compound, space group, system, experiment, functional, net magnetic moment [μB per atom]
zinc hexafluorotitanate, #148, -, -, DFT (r2SCAN), 0.0
MnK2Cl4Br2, #139, under uniaxial strain of +1.2% in the [001] direction, -, DFT (r2SCAN), 0.3
Pd7Pt3Fe2, #12, -, -, SOGGA, 0.8
PbZrO3, I4/m, -, -, DFT (r2SCAN), 0.0
CuFeZr2, #123, -, -, DFT (r2SCAN), 0.1
CrSr2F8, #12, -, -, r2SCAN+U, 0.2
FeNiCuF6, #102, -, -, r2SCAN+U, 0.3
ZnSc4C2Sb, #187, -, -, DFT (r2SCAN), 0.1
CaNiSe2O8, #148, -, -, r2SCAN+U, 0.2
MgSi2O5, Ccc2, -, -, DFT (r2SCAN), 0.0
cubanite (Fe2CuS3), #62, -, -, DFT (r2SCAN), 0.0
BaCoIn6, P4/mmm, -, -, DFT (r2SCAN), 0.0
C12H28Cl2CuN4O2, #2, -, -, r2SCAN+rVV10, 0.0
CaTlK2Cl6, #14, -, -, r2SCAN+rVV10, 0.0
PaNaO3, #129, -, -, r2SCAN+rVV10, 0.0
Cu2SrRaO4, #123, -, -, r2SCAN+U, 0.0
gallium(II) selenide, #45, -, -, r2SCAN+rVV10, 0.0
In2Ba8Ge, #12, -, -, DFT (r2SCAN), 0.2
IrFe2(100) slab, #12, 12.5 Å thick layer, -, BEEF-vdW, 2.1
RbTlFeCl4, P-1, -, -, r2SCAN+U+rVV10, 0.0
CoGe2I6, #12, -, -, SCAN+rVV10, 0.3
spinel zinc thiochromite, -, -, "saturation moment per atom 0.8571 μB (single crystal, in a saturating field, 1.5 K, pulsed-field magnetisation)", DFT (r2SCAN), 0.9
Ni2RhCu, Cm, -, -, DFT (r2SCAN), 0.5
CoAuCl3, #36, in the unit cell of AgCoCl3, -, r2SCAN+D3(BJ), 0.6